At the r2SCAN+rVV10 level, RbTaCl6 [C2/c] (at 300 K) shows a phonon frequency below which 50% of the heat is carried of 30 cm^-1 and a phonon frequency below which 90% of the heat is carried of 157 cm^-1.

According to DFT (r2SCAN), Sr2TbCu2GaO7 [Ima2] has a Néel temperature excluding 4f moments of 220 K, a T_MF (4f moments excluded) of 377 K, a Curie-Weiss temperature Θ_CW (4f moments not included) of -325 K, a magnon energy bandwidth of 437 meV and a highest magnon speed of 140 km s⁻¹.

At the r2SCAN+rVV10 level, cubic NaCl (100)/orthorhombic AgCu2PS4 (010) shows a work of separation per unit area of 0.248 J/m^2, a smallest cross-interface atomic separation of 3.02 angstrom and a dipole-induced potential shift at the interface of -0.132 eV.

According to DFT (r2SCAN), Pd3Cu2Ag3 [Immm] has a ħω_p (intraband, unscreened) of 5.83 eV, a lowest unscreened intraband plasma energy over electric-field directions of 5.13 eV, a plasmonic quality factor −ε_1/ε_2 at 633 nm of 0.51, a percentage of solar radiation absorbed by an opaque slab of 34 %, a luminous transmittance T_lum for a 10 nm thin film of 31 % and a hyperbolic spectral bandwidth Δ(ħω) of 0.00 eV.

According to DFT (r2SCAN), Li3NpSb2Se6 [C2/m] has an n-type DOS effective mass of 1.4 m₀, a N_C (300 K) of 4.1e+19 cm^-3, an energy offset of the next same-spin conduction band of 0.08 eV, a m_h* of 14 m₀, a hole DOS effective mass of 11 m₀ and a valence band effective density of states N_v at 300 K of 8.8e+20 cm^-3.

At the MACE-MPA-0 (machine-learned potential) level, TiAgF6 [P-1] (+1.5% equibiaxial strain in (001), other strain components zero) (remark: without LO-TO splitting) shows a highest-frequency Γ mode without LO–TO splitting of 603 cm^-1.

At the r2SCAN+U level, TiV5(PO4)6 [P1] shows a minimum phosphorus–oxygen bond distance d_min of 1.50 angstrom, a minimum titanium–oxygen bond distance d_min of 1.87 angstrom and a minimum vanadium–oxygen bond distance d_min of 1.91 angstrom.

At the r2SCAN+rVV10 shifted to the HSE06 gap level, BaIn2ZrCl8 [P2/m] shows a 589 nm refractive index along an indicatrix axis inclined at 27° to a of 1.96, a refractive index along the b axis at 589 nm of 2.07 and a principal index of refraction at λ = 589 nm with vibration direction 43° from c of 2.29.

At the DFT (r2SCAN) level, Ir4Ag2Rh [Cmcm] shows an electronic density of states near the Fermi level (within about 0.4 eV) of 1.000 states/eV per atom and a mixing energy relative to Ir4Rh3 and Ir4Ag3 in the I4/mmm structure of 120.4 meV atom⁻¹.

According to r2SCAN+U+rVV10, O1-NiO2 [P-3m1] has a wavenumber shift per unit pressure of the highest-lying mode of 1.5 cm-1/GPa, a mode Grüneisen parameter of the highest-frequency phonon of 0.09, a minimum mode Grüneisen parameter for frequencies at or above 50 cm-1 of 0.09 and a B_0 of 43 GPa.

According to DFT (r2SCAN), Cu2ZnSiS4 [Pmn21] has a magnetic moment of 0.00 μB/atom.

At the DFT (LDA) level, a S(Se) center (3-fold site) in a sheet of Bi2Se2Te (dopant: S, 25%) shows a theoretical widest band gap in the vicinity of the Fermi level of 0.895 eV and a theoretical energy separation between the highest filled and lowest empty states of 0.895 eV.

In the lab, Mn3Pt (Pm-3m) shows an ordered moment of 3 μB (for Mn, 77 K, neutron powder diffraction). According to DFT (r2SCAN), Mn3Pt [P63/mmc] has a highest magnetic moment on any atom of 3.95 Bohr magnetons, a magnetization of 0.73 T, an absolute value of the spin polarization at E_F of 22 % and a lowest energy among non-FM spin configurations, referenced to FM of -209 meV per magnetic atom.

At the r2SCAN+rVV10 level, Rb3ScU2S6 [C2/m] shows a mean Bader basin volume V_Bader of Rb of 27.2 Å³, a mean Bader basin volume V_Bader of Sc of 10.9 Å³, a mean Bader basin volume V_Bader of U of 21.5 Å³ and a mean Bader basin volume V_Bader of S of 31.5 Å³.

At the r2SCAN+rVV10 level, (NH4)2NbCl6 [Fm-3m] shows an electron band mass of 2.40 m₀.

At the DFT (r2SCAN) level, MoNi6Al [P4/mmm] shows a ħω_p (intraband, unscreened) of 2.77 eV, a lowest unscreened intraband plasma energy over electric-field directions of 2.29 eV, an energy of the lowest plasmon mode of 13.15 eV, a plasmonic quality factor −ε_1/ε_2 at 633 nm of 0.27, a percentage of solar radiation absorbed by an opaque slab of 34 % and a luminous transmittance T_lum for a 10 nm thin film of 12 %.

According to PET-OMAD-S (machine-learned potential), AuSb3O6 [P2/m] (at 10 GPa) has a mean atomic volume of 13.3 Å³/atom.

At the r2SCAN+rVV10 level, BaLuAgSe2S [Cmcm] shows a m_h* (∥ a) of 0.34 m₀, a m_h* (∥ b) of 1.0 m₀ and a hole effective mass along c of 1.2 m₀.

At the r2SCAN+rVV10 level, Na2RuBr6 [P21/c] shows a minimum ruthenium–bromine bond distance d_min of 2.48 angstrom and a minimum sodium–bromine bond distance d_min of 2.93 angstrom.

At the DFT (r2SCAN) level, CaHoCuSe3 [Cmcm] shows a splitting of the top two valence bands of 0.00 eV.

When Fe5Si3 (P63/mcm) is measured, the bulk modulus is 172 GPa (Synchrotron XRD to 96 GPa). According to DFT (r2SCAN), xifengite (Fe5Si3) has a d(log moment)/d(log volume) of 1.15 and an incompressibility K of 182 GPa.

According to DFT (r2SCAN), MnCoNiIn [F-43m] has a C_abs/V of a small sphere in water (400–700 nm) of 16 μm²/μm³ and a C_abs/V of a small sphere in water (700–1350 nm) of 8.1 μm²/μm³.

According to HSE06 with spin–orbit coupling, electron carriers in ScAlF6 [Fm-3m] (remark: The electrons are so heavy that they may hop rather than move in bands, which the calculation assumes) has a Seebeck coefficient at 300 K and a carrier concentration of 1e+18 cm⁻³ of -871 μV K⁻¹, a Seebeck coefficient at 300 K and a carrier concentration of 1e+19 cm⁻³ of -673 μV K⁻¹, a Seebeck coefficient at 300 K and a carrier concentration of 1e+20 cm⁻³ of -474 μV K⁻¹ and a Seebeck coefficient at 300 K and a carrier concentration of 1e+21 cm⁻³ of -276 μV K⁻¹.

At the PBE0 level, the (Ga(Hf) + H(i)) complex in HfZrO4 [Pc] (atomically ordered alloy) shows an association energy for (Ga(Hf)–H(i))[+] from Ga(Hf)[0] + H(i)[+] (isolated defects minus complex) of 0.28 eV, an association energy for (Ga(Hf)–H(i))[0] from Ga(Hf)[-] + H(i)[+] (isolated defects minus complex) of 0.59 eV and an association energy for (Ga(Hf)–H(i))[2-] from Ga(Hf)[-] + H(i)[-] (isolated defects minus complex) of -0.01 eV.

According to DFT-PBEsol, Ba3SrZn2P2Sb2 [Pm] has a bulk modulus K of 32 GPa.

As measured, UNi2 (P63/mmc) has a saturation moment per atom of 0.04 μB (MgZn2 type, 4.2 K). According to DFT (r2SCAN), C14 Laves phase UNi2 (remark: the magnetic order is undecided) has a highest magnetic moment on any atom of 1.54 Bohr magnetons, a magnetization of 0.00 T, an absolute value of the spin polarization at E_F of 0.00 % and a lowest energy among non-FM spin configurations, referenced to FM of -4 meV per magnetic atom.

At the DFT (r2SCAN) level, AgNbO3(111) surface [C2/m] (remark: perhaps lowered by a distortion) shows a γ_surf of 0.67 J/m^2.

According to r2SCAN+rVV10 shifted to the HSE06 gap, C14H28CuN2O12S2 [P-1] has a threshold energy for direct absorption of 1 per micrometer of 4.39 eV, a theoretical absorption onset energy minus bandgap of 0.88 eV, a threshold energy for direct absorption of 10 per micrometer of 6.38 eV, an absorption coefficient at 589 nm from direct transitions of 0.00 per μm and an ideal solar conversion efficiency of a 0.5 micron thick PV cell without phonon-assisted absorption of 0.3 %.

According to DFT (r2SCAN), Na3BS3 [C2/c] has a magnetic moment of 0.00 μB/atom.

At the r2SCAN+rVV10 with HSE06 band edges level, cubic InP (100) covered by cubic KTaO3 (100), fit 2 shows a VBM of KTaO3 relative to InP of -1.17 eV and a CBM of KTaO3 relative to InP of 0.877 eV.

At the r2SCAN+U level, Cu2V2O7 [C2/c] shows an average Bader charge of Cu of 1.23 e, an average Bader charge of V of 2.33 e and an average Bader charge of O of -1.02 e.

At the DFT (r2SCAN) level, Sc4RhPd2Ag [R-3m] shows a perceptual lightness L* of 73, an a* coordinate in CIELAB color space of -3, a CIELAB b* (+ yellow, − blue) of 24 and a CIELAB chroma C* of 25.